Y2Mn3Cu in R-3m / r2SCAN+rVV10 / largest atomic moment: 3.79 μB / magnetisation: 0.00 T / size of the spin polarisation at Fermi level: 0.0 % / lead of parallel spins over the best other order: -120 meV per magnetic atom
scandium indium nitride (Sc3InN4) in Pm-3m / GGA-PBEsol / bulk modulus: 204 GPa
yttrium copper telluride (YCuTe2) in P63mc / HSE06 / computed least direct gap: 2.04 eV / density: 5.91 g/cm³ / energy above competing phases: 23 meV/atom
fluorite-type LuH2 / GGA-PBEsol / volume: 10.2 Å³ per atom [experiment: volume = 10.62 Å³/atom (diffraction)]
L12 LaPd3, (001) in-plane biaxial strain of -3.6%, no out-of-plane cell relaxation / r²SCAN / lowest optical phonon at the zone centre (negative if imaginary): 106.0 cm⁻¹
K3SbS2F4 in P1 / r2SCAN+rVV10 / density: 2.94 g/cm³ / cohesive energy: 3.68 eV/atom
molybdenum telluride (MoTe2), two-dimensional crystal, bilayer, parallel stacking, Te over Te / LDA / binding energy of the two layers: 0.079 J/m²
YAg2 intermetallic in I4/mmm, using the ScAg2 cell parameters / GGA-PBEsol / mean distance to the nearest neighbour: 2.849 Å / mean distance from the Y site to its 10 nearest neighbours: 2.902 Å
B2 ScCu / rSCAN / density of states within about 0.4 eV of the Fermi level: 0.717 states/eV per atom
LaSnBi in Cmcm / GGA-PBE / density: 8.17 g/cm³ / energy above competing phases: -6 meV/atom / cohesive energy: 4.05 eV/atom / states at Fermi level: 0.42 per eV per atom
GaAl2P2Sb in P3m1, +2% uniaxial strain along [0001] / LDA / volume: 22.7 Å³ per atom
Na3SbO4 in P2/c / r²SCAN / mean lattice thermal conductivity with one isotope of each element at 300 K by the Boltzmann equation in r2SCAN: 3.36 W/(m K) / share of the heat-carrying phonons' scattering that is by four-phonon collisions at 300 K by the Boltzmann equation in r2SCAN: 17 %
palladium gold hydride (Pd3AuH) in Pm-3m / PBEsol with the coupling to phonons / Sommerfeld coefficient γ: 10.48 mJ/(mol K²)
ThGeSiN4 in I-4 / r²SCAN / density: 6.86 g/cm³ / energy above competing phases: 71 meV/atom / cohesive energy: 5.83 eV/atom
WSeTe, two-dimensional crystal, bilayer, 180° twist, Te on top of W / SCAN (remark: doubtful) / ionization potential: 5.48 eV
BaNi2Sb2 in C2/m / r2SCAN+rVV10 / net magnetic moment: 0.00 μB per atom
lithium thallium selenide (Li7TlSe2) in I4/mmm / r2SCAN+rVV10 / density: 3.80 g/cm³ / energy above competing phases: 31 meV/atom / cohesive energy: 2.83 eV/atom / states at Fermi level: 0.07 per eV per atom
TlAu3S2 in R-3m / HSE06 / computed least direct gap: 1.91 eV
Cs2Sn2BrCl5 in Pc / HSE06 / computed least direct gap: 3.31 eV / computed band gap with spin-orbit coupling: 3.27 eV
CaCN2 in I4/mcm / HSE06 / computed band gap: 4.06 eV
MgWO4·H2O in C2/c / r²SCAN / density: 4.44 g/cm³ / energy above competing phases: 34 meV/atom / cohesive energy: 5.26 eV/atom
niobium vanadium nitride (Nb3VN4) in P-6m2 / GGA-PBEsol / lattice constant a: 2.918 Å / lattice constant c: 10.79 Å / density: 8.048 g/cm³ / mean distance to the nearest neighbour: 2.147 Å
TaAl intermetallic in Pm-3m / GGA-PBEsol / volume: 16.3 Å³ per atom
barium cobalt ruthenium oxide (Ba2CoRuO6) in R3m / r²SCAN / density: 6.56 g/cm³ / energy above competing phases: 51 meV/atom / cohesive energy: 5.26 eV/atom